Within r2SCAN+rVV10, Si–B–O–N glass (28.8 at.% Si, 9.1 at.% B, 43.4 at.% O and 18.6 at.% N) (remark: a learned potential made the glass) is found to have a compressional wave velocity of 6.82 km s⁻¹ and a S-wave velocity of 3.99 km s⁻¹.
Within PBEsol, Yb [Fm-3m] is found to have a P-wave velocity of 2.04 km s⁻¹, a transverse acoustic velocity of 1.14 km s⁻¹ and a Debye temp. of 103 K. In the lab, Yb (fcc, Fm-3m) shows a longitudinal speed of sound of 1820 m/s. In the lab, Yb (phase not stated) shows a Debye temperature of 118 K (low-temperature value).
Ni [Fm-3m] was studied in optB88-vdW, where its P-wave velocity equals 6.01 km s⁻¹, its transverse acoustic velocity equals 3.20 km s⁻¹ and its Debye temp. equals 476 K. In experiments on it, the longitudinal speed of sound is 5814 m/s, or 5.814 km/s (polycrystal, hard), the transverse speed of sound is 3 km/s (polycrystal, 295 K) and the Debye temperature is 450 K (calorimetric, low-temperature limit).
chalcopyrite As<sub>2</sub>SnZn was studied in r2SCAN+D3, where its P-wave velocity equals 4.51 km s⁻¹, its transverse acoustic velocity equals 2.55 km s⁻¹ and its Debye temp. equals 286 K. Experimentally, it has a transverse speed of sound of 2.49 km/s and a Debye temperature of 271.1 K (extrapolated to 0 K).